{"compound": "In4NAs3", "space_group": "Amm2", "system": "-1.5% biaxial strain in the (001) plane", "method": "HSE", "lowest optical-branch frequency at the BZ center (negative for an imaginary mode) [cm^-1]": 37.76}
{"compound": "MoFeP", "space_group": "P21/m", "method": "r²SCAN", "maximum local spin magnetic moment μ_spin within a sphere [Bohr magnetons]": 1.50}
{"compound": "ZnBeGe2N4(110)", "space_group": "I-4", "system": "ZnGeN2-terminated, with N beneath, from the bulk band edges", "method": "r²SCAN", "valence band maximum below the vacuum level [eV]": 5.99}
{"compound": "Na3H5Se4O16", "space_group": "P-1", "method": "r²SCAN", "n-type DOS effective mass [mₑ]": 0.64, "effective DOS Nc (T = 300 K) [per cm³]": 1.3e+19, "energy of the next conduction band above the lowest one [eV]": 1.14, "hole mass [mₑ]": 26, "density-of-states mass md* for holes [mₑ]": 21, "hole effective density of states (Nv) at 300 K [per cm³]": 2.4e+21}
{"compound": "CoC2N4H2", "space_group": "Pnnm", "method": "r²SCAN", "number of 3d electrons per cobalt atom in filled states": 7.3, "centroid of the occupied Co 3d PDOS (E_VBM = 0) [eV]": -2.27, "number of 2p electrons per carbon atom in filled states": 2.0, "centroid of the occupied C 2p PDOS (E_VBM = 0) [eV]": -5.77, "number of 2p electrons per nitrogen atom in filled states": 4.0, "centroid of the occupied N 2p PDOS (E_VBM = 0) [eV]": -5.29}
{"compound": "Y3Co7Ni2", "space_group": "R-3m", "method": "SevenNet-0 (machine-learned potential)", "atomic volume [Å3/atom]": 14.5}
{"compound": "1212-type TlSr2CaCu2O7", "method": "r²SCAN", "unscreened free-carrier plasma energy ħω_p [eV]": 2.51, "lowest principal unscreened plasma frequency [eV]": 0.52, "fraction of incident sunlight absorbed by an opaque specimen [%]": 70, "daylight transmission at 10 nm thickness [%]": 78, "width of the hyperbolic frequency range [eV]": 0.05, "interband ε2 averaged over 800–2500 nm": 6.4}
{"compound": "VMoB", "space_group": "Pnma", "method": "r²SCAN", "principal EFG component Vzz at the V site [×10²¹ V/m²]": -0.91, "ηQ(V)": 0.29, "magnitude of CQ(V) [MHz]": 1.15, "highest nuclear quadrupole resonance frequency of vanadium [MHz]": 0.244, "principal EFG component Vzz at the Mo site [×10²¹ V/m²]": 2.40, "ηQ(Mo)": 0.74}
{"compound": "C8O4Se2", "space_group": "Pnnm", "system": "at 1 gigapascals", "method": "HSE06+D3", "atomic volume [Å3/atom]": 14.5, "measured": "C8O4Se2 (Pnnm) at ambient pressure: volume 15.39 Å³/atom (diffraction)"}
{"compound": "Bi2Sn2Te2Se3", "space_group": "P-3m1", "method": "HSE06 with spin-orbit coupling", "HSE06 band gap including spin–orbit coupling [eV]": 0.19, "signed inversion gap at the HSE06 level (positive if normal, negative if inverted) [eV]": -0.41, "HSE06 topological band gap [eV]": 0.19}
{"compound": "CaPdS2O", "space_group": "Cmcm", "system": "using the SrPdS2O cell parameters", "method": "PBEsol+DMFT", "long-time d-shell moment in the paramagnet (maximum over sites) [Bohr magnetons]": 0.151, "largest instantaneous d-shell magnetic moment [Bohr magnetons]": 0.955, "mass enhancement m*/m": 1.123}
{"compound": "C8H14CoO12", "space_group": "P-1", "method": "HSE", "calculated direct band gap [eV]": 3.15}
{"compound": "Eu2SiN3", "space_group": "Cmce", "method": "r²SCAN", "europium 5d density of states at the Fermi energy per eV per europium atom": 0.077, "europium 4f density of states at the Fermi energy per eV per europium atom": 2.48, "silicon 3p density of states at the Fermi energy per eV per silicon atom": 0.010, "nitrogen 2p density of states at the Fermi energy per eV per nitrogen atom": 0.13}
{"compound": "GdF3", "space_group": "Pnma", "system": "(010) surface, 3.5 Å film", "method": "HSE", "valence band maximum below the vacuum level [eV]": 10.73}
{"compound": "Al2GeSe", "space_group": "I-42d", "method": "r²SCAN", "atomic volume [Å3/atom]": 23.6}
{"compound": "Mo2IrPt5", "space_group": "Amm2", "method": "r²SCAN", "electronic DOS in a window of about ±0.4 eV centered on the Fermi energy [states/eV per atom]": 0.845}
{"compound": "AuAg", "space_group": "P-3m1", "system": "(10-11) surface, 9.6 Å film", "method": "HSE", "calculated band gap Eg [eV]": 0.00}
{"compound": "Pt2AgGa2(100)", "space_group": "P4/mbm", "system": "slab thickness = 7.4 Å", "method": "HSE", "calculated band gap Eg [eV]": 0.00}
{"compound": "FeRh2Ir5", "space_group": "I4/mmm", "method": "r2SCAN+SOC", "anisotropy constant K [MJ/m³]": 1.88, "magnetocrystalline energy [meV per magnetic atom]": 1.3}
{"compound": "GaAl(PO4)2", "space_group": "C2", "system": "T = 300 K", "method": "r²SCAN", "isochoric heat capacity per unit volume [MJ/(m³ K)]": 1.81}
{"compound": "Co5Pd4Ni", "space_group": "P3m1", "method": "PET-OMat-S (machine-learned potential)", "G_VRH [GPa]": 71.23, "isotropic Young's modulus in the Voigt–Reuss–Hill (VRH) scheme [GPa]": 188.4, "elastic stiffness c11 [GPa]": 285.7, "elastic stiffness c12 [GPa]": 138.6, "elastic stiffness c13 [GPa]": 110.3, "elastic stiffness c33 [GPa]": 302.3}
{"compound": "Zr4Co4Ge7", "space_group": "I4/mmm", "method": "r²SCAN", "crystallographic density Dx [g/cc]": 8.11, "formation energy with respect to competing phases [meV per atom]": -1, "energy of cohesion [eV/atom]": 5.15, "DOS(EF) [per eV per atom]": 0.44}
{"compound": "Ca3Pt8Ge", "space_group": "R3m", "method": "r²SCAN", "Im ε_inter at ħω = 3 eV": 13, "Im ε_inter at ħω = 5 eV": 6.3}
{"compound": "Be2Ge2As3P", "space_group": "C2", "system": "Al on Be's site, in the growth that favours it most", "method": "r2SCAN with HSE06 band edges", "formation energy ΔEf with the Fermi level at the center of the bandgap [eV]": 0.62}
{"compound": "Ca2Au9Zn3", "space_group": "C222", "method": "r²SCAN", "Fermi-level density of states [per eV per atom]": 0.27}
{"compound": "Ag2BeSiSe4(110)", "space_group": "I-4", "system": "terminated by half a layer of AgBe, with Se beneath", "method": "r²SCAN", "mean in-plane tensile surface stress [N/m]": -0.1}
{"compound": "Pd(001) on HfO2(110) (polar orthorhombic hafnia structure)", "method": "r2SCAN+rVV10", "interlayer distance at the interface [Å]": 2.08}
{"compound": "sodium bis(oxalato)borate(001)", "space_group": "Cmcm", "system": "O-terminated, with O and C beneath, from the bulk band edges", "method": "r²SCAN", "valence band maximum below the vacuum level [eV]": 8.10}
{"compound": "Cs2Li2PaS4", "space_group": "C2/m", "method": "r2SCAN+rVV10", "E above hull [meV per atom]": 0.0, "energy of cohesion [eV/atom]": 4.39, "crystallographic density Dx [g/cc]": 4.49, "E_form (SOC) [eV/atom]": -1.722}
{"compound": "Ti2Co5AlB2", "space_group": "P4/mbm", "method": "r²SCAN", "bulk resistivity times mean free path along the axis where the product is largest [×10⁻¹⁶ Ω m²]": 41.2, "transport spin polarisation [%]": 63}
{"compound": "tristrontium dibismuthide", "space_group": "R-3c", "method": "GGA-PBEsol", "calculated band gap Eg [eV]": 0.54}
{"compound": "NaLi3Ti2O6", "space_group": "C2/m", "method": "r²SCAN", "me* [mₑ]": 2.90}